Computed values

Task: estimate the r2SCAN result for SnGaRh2La (space group P4/nmm).
Answer: average net Bader charge per La atom 1.60 e, average net Bader charge per Rh atom -0.99 e, average net Bader charge per Ga atom 0.21 e and average net Bader charge per Sn atom 0.16 e

Q: What does r2SCAN+rVV10 give for HfBa4As4 (space group P4_2/nmc)?
A: The constant-volume specific heat capacity at 298 K is 0.213 J g⁻¹ K⁻¹.

Task: estimate the PBEsol result for manganese at the vanadium position (Mn(V)) (6-fold site) in V3Ti2C4 (space group C2/m) (site fraction 1/9).
Answer: a 9.708 angstrom, b 2.934 angstrom, cell parameter along the c axis 7.216 angstrom, doped-site bond distance d_avg, averaged over the 6 nearest neighbours 2.072 angstrom and change in cell volume per atom -0.376 %

Task: estimate the r2SCAN result for LaSr7 (space group Fm-3m).
Answer: ε_2 at 3 eV excluding the intraband (Drude) term 2.2 and ε_2 at 5 eV excluding the intraband (Drude) term 2.5

Task: estimate the r2SCAN+rVV10 with HSE06 band edges result for the arsenic vacancy (VAs) in In2Ca3As4 (space group Pnnm) (4g (0.26, 0.57, 0)).
Answer: unpaired electron number in the q = +1 state 0.00, unpaired electron number in the q = 0 state 1 and unpaired electron number in the q = -1 state 0.00

Task: estimate the r2SCAN+rVV10 with HSE06 band edges result for Sm on Zn's site in MgZnTe2 (space group I-42d) (remark: further charges may be stable; 4f levels left out).
Answer: ε(+/0) − E_v 2.25 eV and E_c − ε(+/0) 0.54 eV

Task: estimate the r2SCAN result for Au2Pd2Ca7 (space group Imm2).
Answer: Ca 3d PDOS at E_F (states/eV/Ca atom) 0.35, Pd 4d PDOS at E_F (states/eV/Pd atom) 0.067 and Au 5d PDOS at E_F (states/eV/Au atom) 0.027

Q: What does r2SCAN give for the (10-1) face of black ZnP2?
A: The surface energy per unit area is 0.8 J m-2.

Task: estimate the r2SCAN with HSE06 band edges result for the oxygen vacancy (VO) in ilmenite-type TiZnO3 (Δμ at the growth limit of lowest defect ΔH_f) (remark: further charges may be stable).
Answer: formation energy in the +2 charge state with the Fermi level at the valence band maximum -4.47 eV, formation energy in the +1 charge state with the Fermi level at the valence band maximum -1.06 eV and formation energy in the 0 charge state with the Fermi level at the valence band maximum 2.18 eV

Task: estimate the HSE06 result for copper at the tantalum position (CuTa) in non-crystalline Ta28.57O71.43 (arithmetic mean over sites) (remark: this method missed its lab check; a learned potential made the glass; only 3 of 6 sites gave a value).
Answer: E_t − E_V, vertical transition 0 → -1 3.71 eV, 0 → -1 charge transition level below the conduction band bottom, atoms fixed in the relaxed structure of charge state 0 1.22 eV, E_t − E_V, vertical transition -2 → -1 0.19 eV and -2 → -1 charge transition level below the conduction band bottom, atoms fixed in the relaxed structure of charge state -2 4.73 eV

Q: What does r2SCAN with hybrid band edges give for a-LaScO3 in contact with Si(001) (remark: a learned potential made the glass; this method failed its lab check)?
A: The valence band offset ΔE_v (positive if lower in LaScO3) is 2.34 eV and the barrier from the valence band of Si to the conduction band of LaScO3 is 3.00 eV.
As measured, the interface of Si with LaScO3 has a valence band offset of 2.5 eV (Si's edge is the higher, film, internal photoemission).

Task: estimate the DD-r2SCANH+SOC result for BiInS3 (space group Cmc2_1).
Answer: theoretical minimum direct energy gap 2.213 eV
In the lab, BiInS3 (Pnma) shows a band gap of 1.3 eV (film, 500 nm, optical absorption).

Task: estimate the r2SCAN+rVV10 result for Ta6GdCl18 (space group R-3).
Answer: magnetic moment per atom 0.3 μB/atom

Q: What does r2SCAN give for a random mixed crystal of Zr2InN0.25C0.75 (space group P6_3/mmc)?
A: The ΔH_f is -0.9 eV per atom.

Task: estimate the r2SCAN+U+rVV10 result for VTl3NaCl6 (space group R-3m).
Answer: V–Cl nearest-neighbor distance 2.52 angstrom, Na–Cl nearest-neighbor distance 2.74 angstrom and Tl–Cl nearest-neighbor distance 3.12 angstrom

Task: estimate the r2SCAN result for Zn2Mg5La (space group Immm).
Answer: elastic constant C44 25.5 GPa, elastic constant C55 49.2 GPa and elastic constant C66 46.0 GPa